Computed values

- Y2ScRhGa3Sn2 (Amm2): r2SCAN meta-GGA E_above_hull 54 meV per atom, cohesive energy (E_coh) 4.39 eV atom⁻¹, density of states at the Fermi energy 0.37 per eV per atom, unenhanced Sommerfeld coefficient γ 7.92 mJ/(mol K²), crystallographic density Dx 6.79 g cm⁻³, DFT+SOC formation energy -0.755 eV atom⁻¹
- Y8SiTe4Se3 (R-3m): r2SCAN+rVV10 E_above_hull 12 meV per atom, cohesive energy (E_coh) 5.33 eV atom⁻¹, density of states at the Fermi energy 0.39 per eV per atom, unenhanced Sommerfeld coefficient γ 14.9 mJ/(mol K²), crystallographic density Dx 5.82 g cm⁻³, DFT+SOC formation energy -1.721 eV atom⁻¹
- TlPdTeO6 (P-31c, #163): r2SCAN meta-GGA E_above_hull 36 meV per atom, cohesive energy (E_coh) 3.63 eV atom⁻¹, density of states at the Fermi energy 0.39 per eV per atom, unenhanced Sommerfeld coefficient γ 8.37 mJ/(mol K²), crystallographic density Dx 7.52 g cm⁻³, DFT+SOC formation energy -0.779 eV atom⁻¹
- SrPd2As2 (I4/mmm, #139): r2SCAN meta-GGA E_above_hull 1 meV per atom, cohesive energy (E_coh) 3.99 eV atom⁻¹, density of states at the Fermi energy 0.37 per eV per atom, unenhanced Sommerfeld coefficient γ 4.35 mJ/(mol K²), crystallographic density Dx 7.52 g cm⁻³; vs experiment: Sommerfeld coefficient = 6.45 mJ/(mol K²) (at low temperatures, from the normal-state heat capacity, on a single crystal)
- Ni3Rh4Ir (C2/m, #12): r2SCAN meta-GGA E_above_hull 40 meV per atom, cohesive energy (E_coh) 5.33 eV atom⁻¹, density of states at the Fermi energy 1.11 per eV per atom, unenhanced Sommerfeld coefficient γ 20.88 mJ/(mol K²), crystallographic density Dx 12.64 g cm⁻³, DFT+SOC formation energy 0.024 eV atom⁻¹
- Sr2MgAg (P4/mmm, #123): r2SCAN meta-GGA E_above_hull 64 meV per atom, cohesive energy (E_coh) 2.17 eV atom⁻¹, density of states at the Fermi energy 0.85 per eV per atom, unenhanced Sommerfeld coefficient γ 8.00 mJ/(mol K²), crystallographic density Dx 3.86 g cm⁻³
- ScZrMn4 (F-43m, #216): r2SCAN meta-GGA E_above_hull 30 meV per atom, cohesive energy (E_coh) 3.90 eV atom⁻¹, density of states at the Fermi energy 0.69 per eV per atom, unenhanced Sommerfeld coefficient γ 9.72 mJ/(mol K²), crystallographic density Dx 5.99 g cm⁻³
- LaEuPd2As2 (P-3m1, #164): r2SCAN meta-GGA E_above_hull 0.0 meV per atom, cohesive energy (E_coh) 4.63 eV atom⁻¹, density of states at the Fermi energy 0.64 per eV per atom, unenhanced Sommerfeld coefficient γ 9.06 mJ/(mol K²), crystallographic density Dx 8.10 g cm⁻³
- Sr2NiRhSn4 (Amm2, #38): r2SCAN meta-GGA E_above_hull 15 meV per atom, cohesive energy (E_coh) 3.93 eV atom⁻¹, density of states at the Fermi energy 0.40 per eV per atom, unenhanced Sommerfeld coefficient γ 7.52 mJ/(mol K²), crystallographic density Dx 6.96 g cm⁻³, DFT+SOC formation energy -0.585 eV atom⁻¹
- CsPtGa (Cmme, #67): r2SCAN+rVV10 E_above_hull 25 meV per atom, cohesive energy (E_coh) 3.75 eV atom⁻¹, density of states at the Fermi energy 0.40 per eV per atom, unenhanced Sommerfeld coefficient γ 2.85 mJ/(mol K²), crystallographic density Dx 5.25 g cm⁻³, DFT+SOC formation energy -0.412 eV atom⁻¹
- Y2Cu4ZnGe3 (P-4m2, #115): r2SCAN meta-GGA E_above_hull 18 meV per atom, cohesive energy (E_coh) 4.21 eV atom⁻¹, density of states at the Fermi energy 0.30 per eV per atom, unenhanced Sommerfeld coefficient γ 7.1 mJ/(mol K²), crystallographic density Dx 7.18 g cm⁻³
- FeRh4Pt5 (Pmmm, #47): r2SCAN meta-GGA E_above_hull 47 meV per atom, cohesive energy (E_coh) 5.57 eV atom⁻¹, density of states at the Fermi energy 1.39 per eV per atom, unenhanced Sommerfeld coefficient γ 32.7 mJ/(mol K²), crystallographic density Dx 16.56 g cm⁻³, DFT+SOC formation energy -0.093 eV atom⁻¹
- YCuAgAl (F-43m, #216): r2SCAN meta-GGA E_above_hull 102 meV per atom, cohesive energy (E_coh) 3.94 eV atom⁻¹, density of states at the Fermi energy 0.34 per eV per atom, unenhanced Sommerfeld coefficient γ 3.20 mJ/(mol K²), crystallographic density Dx 6.56 g cm⁻³
- LiPa2PuS4 (P2/m, #10): r2SCAN meta-GGA E_above_hull 39 meV per atom, cohesive energy (E_coh) 5.49 eV atom⁻¹, density of states at the Fermi energy 0.49 per eV per atom, unenhanced Sommerfeld coefficient γ 9.12 mJ/(mol K²), crystallographic density Dx 8.32 g cm⁻³, DFT+SOC formation energy -1.812 eV atom⁻¹
- AsTe2 (P-3m1, #164): r2SCAN+rVV10 E_above_hull 86 meV per atom, cohesive energy (E_coh) 2.61 eV atom⁻¹, density of states at the Fermi energy 0.58 per eV per atom, unenhanced Sommerfeld coefficient γ 4.08 mJ/(mol K²), crystallographic density Dx 6.63 g cm⁻³, DFT+SOC formation energy 0.077 eV atom⁻¹
- NiCu6 (R-3m, #166): r2SCAN meta-GGA E_above_hull 50 meV per atom, cohesive energy (E_coh) 3.95 eV atom⁻¹, density of states at the Fermi energy 0.36 per eV per atom, unenhanced Sommerfeld coefficient γ 5.95 mJ/(mol K²), crystallographic density Dx 9.24 g cm⁻³
- LaY3Au2 (Pmc21): r2SCAN meta-GGA E_above_hull 19 meV per atom, cohesive energy (E_coh) 4.53 eV atom⁻¹, density of states at the Fermi energy 0.92 per eV per atom, unenhanced Sommerfeld coefficient γ 13.02 mJ/(mol K²), crystallographic density Dx 8.07 g cm⁻³, DFT+SOC formation energy -0.706 eV atom⁻¹
- MgZn2Fe3O8 (R-3m, #166): r2SCAN+U E_above_hull 26 meV per atom, density of states at the Fermi energy 0.43 per eV per atom, unenhanced Sommerfeld coefficient γ 14.1 mJ/(mol K²), crystallographic density Dx 5.04 g cm⁻³
- BaPdAg2In (Imm2, #44): r2SCAN meta-GGA E_above_hull 81 meV per atom, cohesive energy (E_coh) 3.22 eV atom⁻¹, density of states at the Fermi energy 0.48 per eV per atom, unenhanced Sommerfeld coefficient γ 5.70 mJ/(mol K²), crystallographic density Dx 7.74 g cm⁻³
- ScRuAl4 (Pmma, #51): r2SCAN meta-GGA E_above_hull 103 meV per atom, cohesive energy (E_coh) 4.66 eV atom⁻¹, density of states at the Fermi energy 0.31 per eV per atom, unenhanced Sommerfeld coefficient γ 4.38 mJ/(mol K²), crystallographic density Dx 4.12 g cm⁻³
- BiCu(PO4)2 (P21/m): r2SCAN+U E_above_hull 105 meV per atom, density of states at the Fermi energy 0.17 per eV per atom, unenhanced Sommerfeld coefficient γ 4.7 mJ/(mol K²), crystallographic density Dx 4.98 g cm⁻³, DFT+SOC formation energy -1.823 eV atom⁻¹
- Ag2GaAl3 (P6_3/mmc, #194): r2SCAN meta-GGA E_above_hull 47 meV per atom, cohesive energy (E_coh) 3.21 eV atom⁻¹, density of states at the Fermi energy 0.26 per eV per atom, unenhanced Sommerfeld coefficient γ 3.72 mJ/(mol K²), crystallographic density Dx 6.15 g cm⁻³
- MgAgIn (P-62m, #189): r2SCAN meta-GGA E_above_hull 35 meV per atom, cohesive energy (E_coh) 2.45 eV atom⁻¹, density of states at the Fermi energy 0.29 per eV per atom, unenhanced Sommerfeld coefficient γ 2.04 mJ/(mol K²), crystallographic density Dx 6.73 g cm⁻³
- NiHf3S6 (R-3): r2SCAN meta-GGA E_above_hull 77 meV per atom, cohesive energy (E_coh) 5.69 eV atom⁻¹, density of states at the Fermi energy 0.29 per eV per atom, unenhanced Sommerfeld coefficient γ 6.9 mJ/(mol K²), crystallographic density Dx 6.78 g cm⁻³, DFT+SOC formation energy -1.544 eV atom⁻¹